First-principles data

At the DFT (r2SCAN) level, Sc3Ni8Ge (R3m) shows an unscreened plasma energy of the conduction electrons of 2.50 eV, a lowest principal unscreened plasma frequency of 2.23 eV, a lowest plasmon energy of 13.85 eV, a negative of the ratio of the real to the imaginary part of the permittivity at 633 nm of 0.21, a solar-weighted absorptance of an optically thick sample of 38 % and a visible light transmittance of a 10 nm film of 20 %.

According to DFT (r2SCAN), Ce3Ir2Cu2Si4 (Immm) has a Fermi-level DOS including spin-orbit effects of 0.75 per eV per atom.

According to r2SCAN+rVV10, diplatinum silicide (101) [I4/mmm] on top of ytterbium disilicide (11-20) [P6/mmm] has a work of separation (WoS) of 2.56 J m⁻² and a shortest nearest-neighbor distance across the interface of 2.32 Å.

At the DFT (r2SCAN) level, Tl2ZnO2 (Ibam) shows a magnetic moment per atom of 0.00 μ_B/atom.

According to perturbation theory (r2SCAN), PbSnO3 (R-3) has an ion-clamped dielectric constant passed to AMSET of 5.8.

According to PBE0, tetragonal CsAuCl3 perovskite (I4/mmm) (at the r2SCAN+rVV10 geometry) has a theoretical E_g (direct) of 1.59 eV.

At the r2SCAN+U level, CuCd2(AsO4)2 (P-1) shows a number of 3d electrons per copper atom in filled states of 9.2, a Cu 3d-band center vs. VBM (occupied states) of -3.28 eV, a number of 4d electrons per cadmium atom in filled states of 9.9, a Cd 4d-band center vs. VBM (occupied states) of -6.24 eV, a number of 4s electrons per arsenic atom in filled states of 0.5 and an As 4s-band center vs. VBM (occupied states) of -8.64 eV.

According to PET-OMat-S (machine-learned potential), wurtzite HgS (P63mc) has a cell volume per atom of 27.0 Å³ per atom. Measurements on HgS (F-43m) find a volume of 25.05 Å³/atom (diffraction).

According to DFT (r2SCAN), Ta6NbRh (Amm2) has an ε_2^inter(3 eV) of 16 and an ε_2^inter(5 eV) of 14.

At the r2SCAN+U level, Mn3FeO8 (P63mc) shows a logarithmic volume derivative of the magnetic moment of 0.56 and an inverse volume compressibility of 134 GPa.

According to DFT (r2SCAN), EuTiO3Cl (C2/m) (600 K) has a median velocity of phonons carrying heat along the worst-conducting direction of 1.5 km s⁻¹ and a median τ_ph (heat carriers, lowest-κ direction) of 4.6 ps.

According to r2SCAN+U, CaCrTi(PO4)3 (R3c) has a cell volume per atom of 12.7 Å³ per atom.

At the DFT (r2SCAN) level, Hf2AlN MAX phase (P63/mmc) shows a number of 5d electrons per hafnium atom in filled states of 2.8, a band center ε_5d − E_F of occupied Hf states of -2.97 eV, a number of 3p electrons per aluminum atom in filled states of 2.2, a band center ε_3p − E_F of occupied Al states of -2.80 eV, a number of 2p electrons per nitrogen atom in filled states of 4.0 and a band center ε_2p − E_F of occupied N states of -5.77 eV.

According to r2SCAN+rVV10, the CuC2NH2Br (1-10) surface (P-1) (H termination above H) has a surface relaxation Δz of the outer H atoms (relative to the slab center, outward positive) of -0.36 Å.

According to DFT (r2SCAN), YNi5Si2 (Immm) (remark: metallic, and in good metals electrons carry most of the heat) has a B/G of 2.05, a P-wave velocity V_P of 6.26 km s⁻¹, a shear-wave speed c_s of 3.41 km s⁻¹, an average acoustic velocity of 3.80 km s⁻¹, a Θ_D of 480 K and a lower limit of lattice thermal conductivity of 1.3 W/m·K.

According to DFT (PBEsol), SrAgSi3 (I4mm) (biaxial ε_∥ = +1.2%, (110) plane) has a lowest optical phonon frequency at Γ (imaginary shown as negative) of 96.92 cm^-1.

According to DFT (r2SCAN), Ba3Sc2O5F2 (I4/mmm) (300 K) has a median velocity of phonons carrying heat along the worst-conducting direction of 2.3 km s⁻¹ and a median τ_ph (heat carriers, lowest-κ direction) of 21 ps.

At the DFT (r2SCAN) level, Ra2CrN3 (P-1) shows an electric field gradient V_zz at Cr of 4.67 ×10²¹ V/m², a η_Q(Cr) of 0.91, a modulus of the chromium nuclear quadrupole coupling e²Qq/h of 17.0 MHz and a highest nuclear quadrupole resonance frequency of chromium of 9.56 MHz.

According to MS0, CaZnOTe (P63mc) has a harmonic mean of the directional hole effective masses of 0.303 m_e.

At the DFT-LDA level, Ta4CuNiAl4 (Amm2) (remark: doubtful: it includes the strain energy of another functional's geometry) shows an E_f of -0.26 eV/atom.

At the DFT (r2SCAN) level, TiRu3O8 (Immm) (remark: the magnetic order is undecided) shows a magnetic moment per atom of 0.00 μ_B/atom.

According to DFT (r2SCAN), the Rb3NaTe2 (011) surface (Ibam) has a surface formation energy of 0.23 J m⁻².

At the DFT (r2SCAN) level, ScNi6Zn6 (Immm) shows a cell volume per atom of 12.8 Å³ per atom.

At the DFT (r2SCAN) level, Y2In2AlSn3 (Pmmm) shows an electric field gradient V_zz at Y of -0.61 ×10²¹ V/m², a η_Q(Y) of 0.48, an electric field gradient V_zz at In of 9.36 ×10²¹ V/m², a η_Q(In) of 0.45, a modulus of the indium nuclear quadrupole coupling e²Qq/h of 175 MHz and a highest nuclear quadrupole resonance frequency of indium of 28.6 MHz.

At the DFT (r2SCAN) level, La3Mg3Ga8 (Immm) shows an ε_2^inter(0.5 eV) of 57, an ε_2^inter(0.75 eV) of 45, an ε_2^inter(1 eV) of 42, an ε_2^inter(1.25 eV) of 42, an ε_2^inter(1.5 eV) of 34 and an ε_2^inter(2 eV) of 29.

At the DFT (r2SCAN) level, Li2O2 (Pnma) shows a shortest O–O bond length of 1.51 Å and a shortest Li–O distance of 1.97 Å.

According to DFT (r2SCAN), Y3GaO6 (R3) has a CBM effective mass of 0.47 m_e.

According to DFT (r2SCAN), Mo2Fe5AlB2 (P4/mbm) has a g(E_F) of 0.41 per eV per atom.

According to DFT (r2SCAN), Y5TaRu6 (Immm) has a Fermi-level DOS including spin-orbit effects of 0.50 per eV per atom and a cohesive energy E_c including the spin-orbit interaction of 5.73 eV/atom.

According to r2SCAN+U, Ni5(SO3)4Br2 (P-1) has a cell volume per atom of 13.8 Å³ per atom.

According to DFT (r2SCAN), Y6Fe2In (Immm) has a shortest Fe–Fe bond length of 2.21 Å, a shortest Y–Fe distance of 2.87 Å and a shortest Y–In distance of 3.13 Å.

At the hybrid DFT (HSE06) level, TiSn2V3(PO4)6 (P1) shows a maximum absolute site-projected moment within V spheres of 1.49 μ_B.